Computed values

1. Ca$_2$Pt$_4$ZnSb$_3$ in P$\bar{4}$m2: DFT (r2SCAN) density 9.97 g/cm³
2. Ni$_{12}$Sn$_3$Sb in P4/mmm: DFT (r2SCAN) interband ε2 (3 eV) 8.7, interband ε2 (5 eV) 9.1
3. C8H8CuN14O4 in P21/c: r²SCAN+rVV10 energy of formation -0.14 eV per atom
4. Ag$_3$Sn$_5$ in Pmmm: DFT (r2SCAN) lattice constant a 4.369 Å, lattice constant b 4.520 Å, lattice constant c 9.453 Å, density 8.159 g/cm³, mean distance to the nearest neighbour 3.093 Å
5. a-Hf$_{16.67}$O$_{66.67}$Si$_{16.67}$, Hf-site Ir (Ir$_{Hf}$), site-to-site average: hybrid DFT (HSE06) (remark: this method missed its lab check; a learned potential made the glass; only 3 of 6 sites gave a value) vertical level above valence band (charge -1 to -2) 5.83 eV, vertical level below conduction band (charge -1 to -2) 0.12 eV
6. Y$_5$In$_4$ in P6$_3$/mcm: DFT (r2SCAN) elastic constant (C11) 112 GPa, elastic constant (C12) 50.3 GPa, elastic constant (C13) 28.1 GPa, elastic constant (C33) 96.2 GPa, elastic constant (C44) 35.0 GPa
7. Rb5AgAs2 in P63/mmc: r²SCAN+rVV10 mean Bader charge (Rb) 0.70 e, mean Bader charge (Ag) -0.43 e, mean Bader charge (As) -1.53 e
8. MnSn$_4$ in Im$\bar{3}$m: DFT (r2SCAN) (remark: without LO-TO splitting) top optical phonon 225 cm⁻¹
9. Ca$_2$RuH$_6$ in Fm$\bar{3}$m: SevenNet-0 (machine-learned potential) longitudinal speed of sound in a polycrystal 4.784 km/s, transverse speed of sound in a polycrystal 2.432 km/s, elastic Debye temperature 370.2 K
10. epsilon-bismuth oxide: r²SCAN+rVV10 energy of formation -1.33 eV per atom [lab value: Bi2O3 (P21/c): formation enthalpy = -570.7 kJ/mol (298 K, Kubaschewski thermochemical tables)]
11. Fr$_2$GeP$_2$ in Ibam: r²SCAN+rVV10 energy above hull 0.0 meV/atom, density 5.50 g/cm³, formation energy with spin-orbit coupling -0.483 eV/atom
12. Ca5Au4Mg in P4/mmm: SevenNet-0 (machine-learned potential) bulk modulus 39 GPa
13. Ag$_2$As$_3$ in C2/m, CB electrons: r²SCAN+SOC (remark: The undoped crystal's own electrons and holes change the coefficient by 10 μV/K or more up to 10¹⁹ per cm³ at 600 K and up to 10¹⁹ at 900 K, and the second set's often at heavier doping and lower temperature too. Those values hang on the gap, and on giving electrons and holes the same relaxation time. r2SCAN usually makes a gap too narrow. HSE06 gives these bands a gap of 0.75 eV) highest power factor over relaxation time (with a coefficient of at least 100 microvolt per K, 300 K) 9.5 ×10¹⁰ W/(m K² s)
14. Sr$_3$MgIn$_2$, slab cut parallel to the (110) plane, ~9 Å thick: hybrid DFT (HSE06) computed band gap 0.00 eV
15. C$_{11}$H$_{13}$BrN$_2$O in P2$_1$: r²SCAN+rVV10 energy above hull 234 meV/atom, cohesive energy 4.72 eV/atom, density 1.67 g/cm³
16. ZnCr2F12 in P-1: r²SCAN+U+rVV10 field gradient Vzz (Zn) -1.76 ×10²¹ V/m², field gradient's asymmetry (Zn) 0.63, quadrupole coupling size (Zn) 5.20 MHz, highest NQR line (Zn) 1.46 MHz, field gradient Vzz (Cr) 10.4 ×10²¹ V/m², field gradient's asymmetry (Cr) 0.45
17. titanium nitride bromide (TiNBr) in R$\bar{3}$m, -2% uniaxial strain parallel to [11$\bar{2}$0]: HSE06+D3(BJ) computed band gap 1.34 eV
18. ScCo$_3$B$_2$ in P6/mmm, uniaxial ε_[11$\bar{2}$0] = +3%, ε$_⊥$ = 0: DFT (r2SCAN) lowest optical phonon at the zone centre (negative if imaginary) 147.4 cm⁻¹
19. SrSn2S4 in Pnma: r²SCAN+rVV10 gap slope with pressure -80.2 meV/GPa, computed gap slope with log volume 3.12 eV, computed least direct gap slope with log volume 2.77 eV, hydrostatic bulk modulus 38.9 GPa
20. Mg$_2$ZrB$_4$O$_{10}$ in Pc: hybrid DFT (HSE06) computed band gap 5.56 eV
21. Mg$_4$PtCu in I422: DFT (r2SCAN) interband ε2 (0.5 eV) 94, interband ε2 (0.75 eV) 45, interband ε2 (1 eV) 30, interband ε2 (1.25 eV) 26, interband ε2 (1.5 eV) 21, interband ε2 (2 eV) 14
22. Sc$_{12}$MgAl$_3$ in P4/mmm: DFT (r2SCAN) Curie temperature 225 K, mean field temperature 362 K, Curie Weiss temperature 355 K, magnon bandwidth 951 meV
23. RuTeSe in P2$_1$3: DFT (r2SCAN) nearest neighbours (Ru–Se) 2.55 Å, nearest neighbours (Ru–Te) 2.61 Å
24. ordered Mg$_{0.5}$Hg$_{0.5}$O in R$\bar{3}$m, Mg vacancy (V$_{Mg}$): hybrid DFT (HSE06) (remark: further charges may be stable) transition level below conduction band (+1/0) 2.58 eV, transition level above valence band (-1/-2) 1.32 eV, transition level below conduction band (-1/-2) 1.89 eV
25. SrPd$_8$Zn$_4$ in I4/mmm: DFT (r2SCAN) energy of formation -0.51 eV per atom
26. Zr$_2$NbB$_6$ in P6/mmm: DFT (r2SCAN) plasma frequency 6.37 eV, rms Fermi velocity 8.73 ×10⁵ m/s, resistivity times mean free path 11.0 ×10⁻¹⁶ Ω m², lowest plasma frequency 5.62 eV, highest plasma frequency 6.72 eV, resistivity times mean free path along best axis 9.82 ×10⁻¹⁶ Ω m²
27. Hg$_3$BeSe$_4$ in I$\bar{4}$2m: r²SCAN+rVV10 distance to the next valence band 0.00 eV
28. YCrIrO$_6$ in P$\bar{3}$1c: r²SCAN+SOC orbital moments (spins along c, Cr) -0.073 μB, orbital moments (spins along [1 −1 0], Cr) -0.066 μB
29. Pd5AgAu4 in P4/mmm: DFT (r2SCAN) resistivity times mean free path along worst axis 15.3 ×10⁻¹⁶ Ω m²
30. LiSbS$_2$ in C2/c: r²SCAN+SOC (remark: The undoped crystal's own electrons and holes change the coefficient by 10 μV/K or more up to 10¹⁸ per cm³ at 600 K and up to 10¹⁹ at 900 K, and the second set's often at heavier doping and lower temperature too. Those values hang on the gap, and on giving electrons and holes the same relaxation time. r2SCAN usually makes a gap too narrow. HSE06 gives these bands a gap of 0.92 eV) undoped carriers of each sign (300 K) 1.6e+14 per cm³, undoped carriers of each sign (600 K) 1.4e+17 per cm³, undoped carriers of each sign (900 K) 1.7e+18 per cm³
31. Fe$_6$CN$_2$ in P$\bar{3}$1m, at p = 20 GPa: SevenNet-0 (machine-learned potential) volume 8.6 Å³ per atom
32. Nd$_3$Th$_8$ in R$\bar{3}$m: DFT (r2SCAN) shear modulus 30 GPa, Young's modulus 76 GPa